{"compound": "CuIrZr2", "space_group": "P21/m, no. 11", "method": "DFT-r2SCAN", "mean Bader charge (Zr) [e]": 1.59, "mean Bader charge (Ir) [e]": -2.21, "mean Bader charge (Cu) [e]": -0.96}
{"compound": "CaMg2PBi (11-20) surface", "space_group": "P3m1, no. 156", "system": "6.7 Å thick film", "method": "AM05", "calculated band gap [eV]": 0.73}
{"compound": "MgGe(PO4)2", "space_group": "C2/m", "method": "DFT-r2SCAN", "elastic constant (C11) [GPa]": 196, "elastic constant (C12) [GPa]": 92.2, "elastic constant (C13) [GPa]": 36.5, "elastic constant (C22) [GPa]": 360, "elastic constant (C23) [GPa]": 52.0, "elastic constant (C33) [GPa]": 134}
{"compound": "AgMgLa2", "space_group": "P4/mmm, no. 123", "method": "DFT-r2SCAN", "nearest neighbours (La–Ag) [Å]": 3.37, "nearest neighbours (La–Mg) [Å]": 3.37}
{"compound": "C16H24Cl4CuN2", "space_group": "C2, no. 5", "method": "r2SCAN+rVV10", "energy above hull [meV/atom]": 104, "cohesive energy [eV/atom]": 4.46, "density [g/cm³]": 1.52}
{"compound": "VNb2Si6", "space_group": "C222, no. 21", "method": "DFT-r2SCAN", "reflectance (450 nm) [%]": 50, "reflectance (550 nm) [%]": 52, "reflectance (633 nm) [%]": 51, "reflectance (650 nm) [%]": 51}
{"compound": "Ni2SrGeAs", "space_group": "I4mm, no. 107", "method": "DFT-r2SCAN", "field gradient Vzz (Sr) [×10²¹ V/m²]": -1.71, "field gradient's asymmetry (Sr)": 0.00, "quadrupole coupling size (Sr) [MHz]": 12.6, "highest NQR line (Sr) [MHz]": 2.10, "field gradient Vzz (Ni) [×10²¹ V/m²]": -1.17, "field gradient's asymmetry (Ni)": 0.64}
{"compound": "AgFe2SnC2O4F12", "space_group": "C2/m", "system": "(010) surface", "method": "r2SCAN+rVV10", "surface energy [J/m2]": 0.44}
{"compound": "Ba2SI2", "space_group": "R-3m, no. 166", "method": "r2SCAN+rVV10", "calculated least direct gap [eV]": 3.29, "calculated band gap with spin-orbit coupling [eV]": 2.84}
{"compound": "Rh9Sc2Y", "space_group": "R-3m, no. 166", "method": "DFT-r2SCAN", "states at the Fermi level [per eV per atom]": 0.91}
{"compound": "ZrAgCsSe2S", "space_group": "P21/m, no. 11", "method": "r2SCAN+rVV10", "field gradient Vzz (Zr) [×10²¹ V/m²]": -5.74, "field gradient's asymmetry (Zr)": 0.35, "quadrupole coupling size (Zr) [MHz]": 24.4, "highest NQR line (Zr) [MHz]": 7.16, "field gradient Vzz (S) [×10²¹ V/m²]": 5.94, "field gradient's asymmetry (S)": 0.80}
{"compound": "Al4Sr", "space_group": "I4/mmm, no. 139", "system": "neutral Al vacancy, Wyckoff 4e, x = 0, y = 0, z = 0.38, aluminum-rich growth conditions", "method": "DFT-r2SCAN", "unrelaxed formation energy [eV]": 1.26}
{"compound": "NbCu2AgSe4", "space_group": "P-42m, no. 111", "method": "HSE06 with spin–orbit coupling", "undoped conductivity over relaxation time (a, 900 K) [×10¹⁸ per Ω m s]": 2.6e-05, "undoped conductivity over relaxation time (c, 900 K) [×10¹⁸ per Ω m s]": 3.2e-05}
{"compound": "SrCuAuP", "space_group": "P4/nmm", "method": "DFT-r2SCAN", "reflectance (450 nm) [%]": 31, "reflectance (550 nm) [%]": 37, "reflectance (633 nm) [%]": 50, "reflectance (650 nm) [%]": 50}
{"compound": "GaGeBi", "space_group": "I4mm", "method": "r2SCAN+rVV10", "net magnetic moment [μB/atom]": 0.00}
{"compound": "ZnMgGeO4", "space_group": "Imma, no. 74", "method": "DFT-r2SCAN", "energy above hull [meV/atom]": 33, "cohesive energy [eV/atom]": 4.77, "density [g/cm³]": 5.28}
{"compound": "a-Si0.94B0.06O1.09N0.59", "method": "DFT-r2SCAN", "remark": "a learned potential made the glass", "static dielectric constant": 5.26}
{"compound": "hexagonal Pm (0001) on an orthorhombic SrSn (001) substrate", "method": "r2SCAN+rVV10", "work of separation [J/m²]": 1.54, "shortest distance across [Å]": 3.14, "contact potential [eV]": -0.08}
{"compound": "Ge4SeS3", "space_group": "P-1", "system": "F on Se's site", "method": "r2SCAN+rVV10 with HSE06 band edges", "remark": "further charges may be stable", "emission width at 300 K (hole capture at charge -1) [eV]": 0.35}
{"compound": "ordered ZnTe0.5Se0.5", "space_group": "P3m1, no. 156", "system": "holes", "method": "r2SCAN with spin–orbit coupling", "remark": "The undoped crystal's own electrons and holes change the coefficient by 10 μV/K or more up to 10¹⁸ per cm³ at 900 K, and the second set's often at heavier doping and lower temperature too. Those values hang on the gap, and on giving electrons and holes the same relaxation time. r2SCAN usually makes a gap too narrow. HSE06 gives these bands a gap of 1.21 eV", "Seebeck coefficient at 600 K (doping 1e+18 per cm³) [μV/K]": 495, "Seebeck coefficient at 600 K (doping 1e+19 per cm³) [μV/K]": 302, "Seebeck coefficient at 600 K (doping 1e+20 per cm³) [μV/K]": 138, "Seebeck coefficient at 600 K (doping 1e+21 per cm³) [μV/K]": 50}
{"compound": "FeRb4SbCl12", "space_group": "P4/mmm, no. 123", "method": "r2SCAN+U+rVV10", "nearest neighbours (Sb–Cl) [Å]": 2.39, "nearest neighbours (Fe–Cl) [Å]": 2.40, "nearest neighbours (Rb–Cl) [Å]": 3.33}
{"compound": "MoSnSSe3", "space_group": "Pm, no. 6", "method": "DFT-r2SCAN", "remark": "doubtful: it includes the strain energy of another functional's geometry", "formation energy [eV/atom]": -0.42}
{"compound": "V3B4", "space_group": "Immm", "method": "DFT-r2SCAN", "zero point swelling [% of volume]": 0.85, "volume at 300 K [Å³/atom]": 8.53, "density at 300 K [g/cm³]": 5.45, "static bulk modulus [GPa]": 289, "bulk modulus at 0 K [GPa]": 281, "bulk modulus at 300 K [GPa]": 279, "observed": "volume = 8.62 Å³/atom (295 K, diffraction), density = 5.427 g/cm³ (X-ray density)"}
{"compound": "Zn2TlLiO4", "space_group": "I-42m, no. 121", "method": "DFT-r2SCAN", "energy above hull [meV/atom]": 27, "cohesive energy [eV/atom]": 3.68, "density [g/cm³]": 6.66, "formation energy with spin-orbit coupling [eV/atom]": -1.424}
{"compound": "Pd9MnSc2", "space_group": "P4/mmm, no. 123", "method": "DFT-r2SCAN", "mean Bader basin volume (Sc) [Å³]": 9.8, "mean Bader basin volume (Mn) [Å³]": 11.1, "mean Bader basin volume (Pd) [Å³]": 17.2}
{"compound": "CuZr2Sc", "space_group": "I4/mmm, no. 139", "method": "DFT-r2SCAN", "absorption of a small sphere in water (400 to 700 nm) [μm²/μm³]": 17, "absorption of a small sphere in water (700 to 1350 nm) [μm²/μm³]": 4.3}
{"compound": "Pd2PrP2", "space_group": "I4/mmm, no. 139", "method": "DFT-r2SCAN", "bulk modulus [GPa]": 136}
{"compound": "post-perovskite magnesium metagermanate", "space_group": "Cmcm, no. 63", "system": "O vacancy, 8f site, fractional coordinates 0, 0.37, 0.56", "method": "r2SCAN with HSE06 band edges", "remark": "further charges may be stable", "zero phonon line (hole capture at charge 0) [eV]": 2.87, "relaxation energy (hole capture at charge 0) [eV]": 1.37, "mean phonon energy (hole capture at charge 0) [meV]": 57, "lower bound on the Huang Rhys factor (hole capture at charge 0)": 24.2, "classical barrier to nonradiative capture (hole capture at charge 0) [eV]": 0.41, "emission peak if radiative (hole capture at charge 0) [eV]": 1.50}
{"compound": "C13H10Br2N2O", "space_group": "P21212, no. 18", "method": "r2SCAN+rVV10 shifted to the HSE06 gap", "refractive index at long wavelengths": 1.82, "electronic permittivity": 3.33, "refractive index at 589 nm": 1.88, "birefringence at long wavelengths": 0.273, "birefringence at 589 nm": 0.307, "Abbe number": 22}
{"compound": "GdTl3S3", "space_group": "P21/m, no. 11", "method": "r2SCAN+rVV10", "electron mass (along b) [m_e]": 0.24, "electron mass (at 14° from the normal to the ab plane) [m_e]": 0.29, "electron mass (at 14° from a) [m_e]": 0.59}
{"compound": "LiAs (lithium monoarsenide)", "space_group": "P21/c, no. 14", "method": "r2SCAN with spin–orbit coupling", "remark": "The undoped crystal's own electrons and holes change the coefficient by 10 μV/K or more up to 10¹⁹ per cm³ at 900 K, and the second set's often at heavier doping and lower temperature too. Those values hang on the gap, and on giving electrons and holes the same relaxation time. r2SCAN usually makes a gap too narrow. HSE06 gives these bands a gap of 0.98 eV", "undoped conductivity over relaxation time (600 K) [×10¹⁸ per Ω m s]": 0.0076, "undoped conductivity over relaxation time (900 K) [×10¹⁸ per Ω m s]": 0.13}
{"compound": "Bi2Pd4Zr3Sb2", "space_group": "I-42m, no. 121", "method": "DFT-r2SCAN", "bulk modulus [GPa]": 106}